{"compound": "zinc-blende carborundum", "system": "-1% (111) biaxial strain", "method": "AM05", "static k value": 10.3, "experiment": "unstrained SiC (3C, F-43m): static permittivity 10"}
{"compound": "Cs₂CdZrO₄", "space_group": "#82", "method": "DFT-r2SCAN", "static k value": 11.9}
{"compound": "tetragonal chalcocite (cuprous sulfide)", "method": "DFT-r2SCAN", "static k value": 14.3, "experiment": "Cu2S (chalcocite, P21/c): static permittivity 16.72 (298 K, real part at 2.45 GHz, lossy mineral sample, open-ended coaxial line)"}
{"compound": "SrIn₂N₂", "space_group": "#194", "method": "DFT-r2SCAN", "static k value": 17.7}
{"compound": "rubidium magnesium trichloride", "space_group": "#194", "method": "r2SCAN and r2SCAN+rVV10", "static k value": 7.6}
{"compound": "BaB₂Se₄", "space_group": "#9", "method": "r2SCAN and r2SCAN+rVV10", "static k value": 9.9}
{"compound": "Lu(SeO₃)F", "space_group": "#14", "method": "DFT-r2SCAN", "static k value": 10.8}
{"compound": "Sc₂ZnGeO₆", "space_group": "#146", "system": "under +5.4% shear between [11-20] and [1-100]", "method": "DFT-PBEsol", "static k value": 19.3}
{"compound": "PbB2O3F2", "space_group": "P31m", "method": "DFT-r2SCAN", "static k value": 12.7}
{"compound": "CsRbBr₂", "space_group": "#187", "system": "1:1 superlattice", "method": "DFT-PBEsol", "static k value": 5.4}
{"compound": "Cu₂ZnSiSe₂S₂", "space_group": "#5", "method": "r2SCAN+rVV10", "static k value": 9.7}
{"compound": "kotoite-type trimagnesium diborate", "method": "HSE06+D3", "static k value": 6.9, "experiment": "static permittivity 7.2 (powder, microwave dielectric measurement)"}
{"compound": "CdGaPS", "space_group": "#160", "method": "r2SCANh", "static k value": 10.0}
{"compound": "monostrontium ruthenate", "space_group": "#8", "method": "PBEsol+U", "static k value": 33.3}
{"compound": "YAsP₄", "space_group": "#11", "method": "DFT-r2SCAN", "static k value": 13.7}
{"compound": "AgAsF6", "space_group": "P-31c", "method": "DFT-r2SCAN", "static k value": 4.8}
{"compound": "BaAuSF", "space_group": "#67", "method": "DFT-r2SCAN", "static k value": 10.9}
{"compound": "potassium trichlorocadmate", "space_group": "#62", "method": "r2SCAN and r2SCAN+rVV10", "static k value": 7.1}
{"compound": "barium hexafluorostannate", "space_group": "#225", "method": "DFT-r2SCAN", "remark": "has imaginary modes", "static k value": 4.5}
{"compound": "mercury(II) tetrathiocyanatocobaltate(II)", "space_group": "#82", "method": "r2SCAN and HSE06", "static k value": 5.4}
{"compound": "cubic perovskite caesium calcium bromide", "method": "r2SCAN and r2SCAN+rVV10", "static k value": 9.2}
{"compound": "RbErS₂", "space_group": "#166", "method": "r2SCAN and r2SCAN+rVV10", "static k value": 10.8}
{"compound": "Li₃BrICl", "space_group": "#9", "system": "+0.75% (100) biaxial strain", "method": "DFT-r2SCAN", "static k value": 4.9}
{"compound": "Ag3PO4", "space_group": "C2/c", "method": "DFT-r2SCAN", "static k value": 9.3}